First-principles data

Task: estimate the MACE-MPA-0 (machine-learned potential) result for Mg2 Ni1 Sc2 (I4/mmm, no. 139) (-2% biaxial strain in the (001) plane) (remark: without LO-TO splitting).
Answer: ω_max(Γ) 237 1/cm

Task: estimate the DFT (r2SCAN) result for Au3 Ba2 Ga4 Ge1 (P-4m2, no. 115).
Answer: ρλ along the worst axis 49.2 ×10⁻¹⁶ Ω m²

Task: estimate the hybrid DFT (HSE06) result for Ni2 O7 Y2 (Fd-3m, no. 227).
Answer: high-frequency dielectric constant ε∞ 8.77, refr. index 2.96, optical birefringence 0.000, normal-incidence reflectivity from ε∞ 0.245 and electronic polarizability volume 20.3 Å³ per formula unit

Q: What does DFT (r2SCAN) give for Au1 P1 Zr3 (Cmcm, no. 63)?
A: The volume per atom is 20.6 Å^3/atom.

Q: What does DFT (r2SCAN) give for the (101) surface of Al1 La1 Li2 Se4 (I-42m, no. 121)?
A: The surface energy σ is 0.50 J/m².

Q: What does DFT (r2SCAN) give for bct Fe3B?
A: The phonon contribution to the Helmholtz free energy (T = 50 K) is 53 meV atom⁻¹, the phonon contribution to the Helmholtz free energy (T = 100 K) is 52 meV atom⁻¹, the phonon contribution to the Helmholtz free energy (T = 200 K) is 42 meV atom⁻¹, the phonon contribution to the Helmholtz free energy (T = 298 K) is 24 meV atom⁻¹, the phonon contribution to the Helmholtz free energy (T = 600 K) is -72 meV atom⁻¹ and the phonon contribution to the Helmholtz free energy (T = 1000 K) is -256 meV atom⁻¹.

Task: estimate the r2SCAN+rVV10 result for Sc1 Se3 Y1 (C2/m, no. 12).
Answer: energy above the ground-state hull 25 meV atom⁻¹, cohesive energy per atom 5.39 eV/atom and ρ 4.76 g/cc

Q: What does DFT (r2SCAN) give for Al2 Ge1 S4 (Cccm, no. 66)?
A: The electron effective mass mn* (density of states) is 2.7 m_0, the Nc at 300 K is 1.1e+20 per cm³, the ΔE to next CB is 0.00 eV, the hole eff. mass is 0.67 m_0, the valence band DOS mass is 1.1 m_0 and the valence band effective density of states Nv at 300 K is 3e+19 per cm³.

Q: What does r2SCAN+rVV10 and r2SCAN give for Ga2 S3 (Cm, no. 8)?
A: The C46 is -0.8 GPa.

Task: estimate the HSE06 + spin-orbit coupling result for holes in Ba2Ag2HfSe5 (C2/m).
Answer: maximum S²σ/τ at 600 K 8.5 ×10¹⁰ W/(m K² s) and maximum S²σ/τ at 900 K 16 ×10¹⁰ W/(m K² s)

Q: What does SCAN+rVV10 give for Au5 Fe1 (C2/m, no. 12) (remark: doubtful: it includes the strain energy of another functional's geometry)?
A: The formation energy per atom is 0.02 eV/atom.

Task: estimate the DFT (r2SCAN) result for Mo2 Ta2 Ti4 W1 (P-1, no. 2).
Answer: ε′(633 nm) -4.9 and imaginary dielectric function ε2(633 nm) 20

Q: What does PET-MAD-S 1.6 (machine-learned potential) give for dhcp Al (P63/mmc, no. 194) (+1.5% biaxial strain in the (0001) plane)?
A: The volume per atom is 16.3 Å^3/atom.
In experiments on unstrained Al (Fm-3m), the volume is 16.60 Å³/atom (diffraction).

Task: estimate the r2SCAN+U result for Eu2MgNpO6 (C2/m).
Answer: formation energy per atom -3.26 eV/atom

Q: What does DFT (r2SCAN) give for Mg1 N1 Y1 Zr2 (P4/mmm, no. 123)?
A: The EFG tensor eigenvalue Vzz for Y is -9.62 ×10²¹ V/m², the EFG asymmetry (Y) is 0.00, the EFG tensor eigenvalue Vzz for Mg is -0.03 ×10²¹ V/m², the EFG tensor eigenvalue Vzz for Zr is -16.7 ×10²¹ V/m², the EFG asymmetry (Zr) is 0.42 and the size of the Zr NMR quadrupolar coupling CQ is 70.9 MHz.

Q: What does DFT (r2SCAN) give for Cu7 Zn1 (Fm-3m, no. 225)?
A: The Fermi-level DOS projected onto Cu 3d orbitals (per eV per Cu atom) is 0.10 and the Fermi-level DOS projected onto Zn 3d orbitals (per eV per Zn atom) is 0.007.

Q: What does DFT (r2SCAN) give for the (110) surface of F11 H2 K1 Ti2 (P-1, no. 2) (top layer F (out of 3 F), then H, F, 2 F (out of 3 F) and K, from the bulk band edges)?
A: The valence band maximum below the vacuum level is 10.01 eV.

Q: What does DFT (r2SCAN) give for Cu6 Ge1 In1 (Pmm2, no. 25)?
A: The width of the photon-energy range with hyperbolic dispersion is 0.00 eV and the avg. Im ε_inter for λ from 800 to 2500 nm is 28.

Task: estimate the DFT (r2SCAN) result for Be1 O1 (P63/m, no. 176) (at 600 K).
Answer: frequency ω at which the normalized cumulative κL of 100 nm grains reaches 50% 230 1/cm and frequency ω at which the normalized cumulative κL of 100 nm grains reaches 90% 568 1/cm

Q: What does DFT (PBEsol) give for Ga1 Mn2 N1 Ni1 (P4/mmm, no. 123)?
A: The calculated band-gap energy is 0.00 eV.

Task: estimate the r2SCAN+rVV10 result for BaSrRu2Si2 (P4mm).
Answer: interband contribution to ε2 at 3 eV 6.8 and interband contribution to ε2 at 5 eV 5.0

Q: What does r2SCAN+U give for Ca1 O14 P4 V2 (P-1, no. 2)?
A: The C44 is 57.9 GPa, the C55 is 74.5 GPa, the C66 is 38.1 GPa, the C14 is 3.5 GPa, the C15 is -28.5 GPa and the C16 is 8.8 GPa.

Q: What does DFT (r2SCAN) give for CrN (F-43m)?
A: The formation energy per atom is -0.67 eV/atom.
In the lab, CrN (Fm-3m) shows a formation enthalpy of -123 kJ/mol (298 K).

Task: estimate the DFT (r2SCAN) result for the (001) surface of tetragonal WO3 (P4/nmm, no. 129) (top layer a half layer of O, then W).
Answer: isotropic part of the surface stress tensor (positive for tension) 2.4 N/m